{"compound": "antiperovskite Ca3SnO", "method": "PET-OMAD-S (machine-learned potential)", "volume [Å³ per atom]": 22, "experiment": "volume = 22.59 Å³/atom (diffraction)"}
{"compound": "ThCo3", "space_group": "R-3m", "method": "r²SCAN", "volume [Å³ per atom]": 15}